orthorhombic Na₂Mg(PO₄)F (Pbcn, #60)
functional: DFT-r2SCAN
P 3p electron count per atom (filled states): 1.1
VBM-referenced center of mass of the occupied P 3p partial DOS: -4.58 eV
O 2p electron count per atom (filled states): 5.2
VBM-referenced center of mass of the occupied O 2p partial DOS: -2.32 eV
F 2p electron count per atom (filled states): 5.8
VBM-referenced center of mass of the occupied F 2p partial DOS: -3.09 eV

triclinic Y₃AgO₆ (P1̄, #2)
functional: DFT-r2SCAN
frequency-pressure slope of the highest phonon mode: 5.8 cm-1/GPa
γi of the highest-frequency mode: 1.38
minimum Grüneisen coefficient of vibrational modes with wavenumbers of at least 50 cm-1: -0.4
bulk modulus B: 146 GPa

orthorhombic MoGaB (Cmcm, #63)
functional: DFT-r2SCAN
ΔHf: -0.32 eV atom⁻¹

orthorhombic Cu₂ZnGeS₄
functional: DFT-r2SCAN
highest longitudinal-optic (LO) polar mode frequency: 397 cm-1

trigonal HfZrN (P3m1, #156)
functional: DFT-r2SCAN
a: 3.257 angstrom
cell parameter along the c axis: 5.215 angstrom

LiRuO3 (Pnma)
functional: BEEF-vdW
remark: doubtful: it includes the strain energy of another functional's geometry
ΔHf: -1.30 eV atom⁻¹

monoclinic LaZnNiFeO₆ (Cm, #8)
functional: r2SCAN+U
calculated energy gap: 0.00 eV

trigonal ordered ZnTe₀.₈Se₀.₂ (P3m1, #156)
functional: r2SCAN+rVV10
total magnetic moment per atom: 0.00 Bohr magnetons per atom

tetragonal Ca₄YMg₅ (P4/mmm, #123)
functional: DFT-r2SCAN
spin polarisation P(EF): -3 %

MoN on InP(110)
functional: r2SCAN with HSE06 band edges
remark: this method failed a lab check: a barrier's change between two contacts on one III–V crystal; this method failed a lab check: a barrier's change between two nitrides or other such compounds on Si or Ge
barrier height ΦBn: 0.34 eV
barrier height ΦBp: 1.00 eV

tetragonal MoRh₂Al (P4/mmm, #123)
functional: DFT-HSE06
remark: without LO-TO splitting
highest optical phonon frequency at Γ: 359 cm-1

4H-SiC, defect pair of B on the Si site and B on the Si site
functional: DFT-HSE06
remark: shallow levels aren't counted
highest stable charge state: 0 e
most negative thermodynamically stable charge state: -2 e

orthorhombic La₃Si₄ (Immm, #71)
functional: DFT-r2SCAN
bulk elastic modulus: 78 GPa

monoclinic CsTi₅Se₈ (C2/m, #12)
functional: DFT-r2SCAN
dNN(Ti–Se): 2.51 angstrom
dNN(Cs–Se): 3.62 angstrom

rhombohedral NiScO₃ (R3, #146)
functional: r2SCAN+U
calculated minimum direct energy gap: 0.96 eV

Hf3Cu2Zn9 (Immm)
functional: DFT-r2SCAN
real part ε1 of the complex permittivity for 633 nm light: -4.4
imaginary permittivity ε″ at 633 nm: 16

monoclinic Li₄BiNiO₆ (C2, #5)
functional: r2SCAN+U
ρ: 5.71 g/cm³
formation energy with SOC: -1.626 eV atom⁻¹

Na2Au2ThTe4 (C2/m)
functional: r2SCAN+rVV10
splitting of the top two valence bands: 0.65 eV

trigonal Ag₃In₇Sn₂ (P3m1, #156), neutral In-on-Sn antisite defect (next to 3 Ag, 3 In and 6 Sn), 36-atom simulation cell
functional: DFT-PBEsol
average outward movement of the atoms coordinating the defect site: -0.013 angstrom
largest displacement of a host atom: 0.060 angstrom

monoclinic Cu₂GeS₃ (Cc, #9), based on the r2SCAN crystal structure
functional: mTASK
calculated energy gap: 0.80 eV
observed: band gap 1.65 eV (powder, 295 K, quantum-efficiency edge)

Mo2Ni6P3 (Pmmn)
functional: DFT-r2SCAN
bulk elastic modulus: 239 GPa

orthorhombic CaNi₂PdO₆ (Cmmm, #65)
functional: r2SCAN+U
maximum local magnetic moment: 0.70 Bohr magnetons
spontaneous magnetization: 0.00 T
spin polarization ratio at the Fermi energy (absolute value): 92 %

trigonal Ba₃P₂O₂Te₆ (P3̄m1, #164)
functional: DFT-HSE06
calculated Eg^dir: 0.451 eV

Fe₂CoPt₃, (010)-cut slab, film thickness ca. 11 Å, Miller indices {110} in the underlying tetragonal lattice, Cu substitution at the outermost Fe positions
functional: DFT-r2SCAN
DOS within ~0.2 eV of EF: 0.588 states/eV per atom
spin polarization near EF: -48.19 %
largest single-site spin moment (m_max): 3.424 Bohr magnetons

tetragonal Cd₂AsI (P4̄m2, #115)
functional: an independent-particle absorption spectrum (r2SCAN+rVV10, shifted to HSE06's gap)
calculated offset of the absorption edge above Eg: 0.04 eV
double refraction for 589 nm light: 0.251
real refractive index (589 nm): 2.96

tetragonal BaCuAsF (P4/nmm, #129)
functional: DFT-r2SCAN
bulk elastic modulus: 62 GPa

LaRh3 (R-3m), (0001) surface, ending in half a plane of Rh over La
functional: DFT-r2SCAN
workfunction: 2.61 eV

delafossite AgScO₂, Ag-on-Sc antisite defect, in equilibrium with the host's decomposition products
functional: r2SCAN with HSE06 band edges
midgap formation energy: 0.99 eV

cubic Rb₂NaLuCl₆ (Fm3̄m, #225)
functional: DFT-HSE06
calculated minimum direct energy gap: 6.57 eV
calculated band gap with SOC: 6.52 eV

tetragonal SrPbSSe (P4/mmm, #123)
functional: MS2
ΔHf: -1.38 eV atom⁻¹

trigonal LaPdPt₂Si₂ (P3̄m1, #164)
functional: DFT-r2SCAN
mean La Bader volume: 21.1 Å3
mean Pd Bader volume: 15.2 Å3
mean Pt Bader volume: 23.6 Å3
mean Si Bader volume: 12.5 Å3

trigonal ordered Cs₀.₅Rb₀.₅ZnP (P3̄m1, #164)
functional: PET-OMat-S (machine-learned potential)
ΔHf: -0.42 eV atom⁻¹